{"compound": "B4P2AsSb", "space_group": "P3m1", "method": "CAM-B3LYP", "calculated band gap Eg [eV]": 3.77}
{"compound": "wurtzite SiC", "system": "-1.2% [1-100] uniaxial strain", "method": "LDA", "calculated band gap Eg [eV]": 2.01, "experiment": "unstrained SiC (2H, P63mc): band gap = 3.2 eV"}
{"compound": "CoPtPdNi", "space_group": "I-4m2", "method": "PBEsol+DMFT", "calculated band gap Eg [eV]": 0.00}
{"compound": "NaRa2O6Br", "space_group": "Fm-3m", "method": "PBEsol", "remark": "doubtful: two programs disagree under PBEsol", "calculated band gap Eg [eV]": 0.78}
{"compound": "Sr2AgBi2", "space_group": "C2/m", "method": "HSE06", "calculated band gap Eg [eV]": 0.00}
{"compound": "Zr3Ru4Sn", "space_group": "R-3m", "method": "HSE06", "calculated band gap Eg [eV]": 0.49}
{"compound": "K3Pu2HfSe6", "space_group": "C2/m", "method": "HSE06", "calculated band gap Eg [eV]": 0.00}
{"compound": "BaSrSiSe4", "space_group": "P21/m", "method": "HSE06", "calculated band gap Eg [eV]": 3.16}
{"compound": "NiPtAl2", "space_group": "P4/mmm", "method": "r²SCAN", "calculated band gap Eg [eV]": 0.00}
{"compound": "Ca3Pt2As4", "space_group": "C2/m", "method": "r²SCAN", "calculated band gap Eg [eV]": 0.00}
{"compound": "NaBaAs2", "space_group": "Pnma", "method": "HSE06", "calculated band gap Eg [eV]": 0.00}
{"compound": "MgZn3Te4", "space_group": "I-42m", "method": "HSE06", "calculated band gap Eg [eV]": 2.35, "experiment": "MgZn3Te4 (alloy, F-43m): band gap = 2.4 eV (UV-vis-NIR transmittance)"}
{"compound": "post-perovskite MgGeO3", "method": "HSE06", "calculated band gap Eg [eV]": 4.81, "experiment": "MgGeO3 (Pbca): optical gap = 5.68 eV (polycrystal, 295 K, diffuse reflectance)"}
{"compound": "KCdCo2Cl8", "space_group": "P-1", "method": "HSE06", "calculated band gap Eg [eV]": 0.35}
{"compound": "LiHgRhF6", "space_group": "P-31c", "method": "HSE06", "calculated band gap Eg [eV]": 3.59}
{"compound": "Mg2CuAgAs2", "space_group": "Pm", "method": "HSE06", "calculated band gap Eg [eV]": 0.00}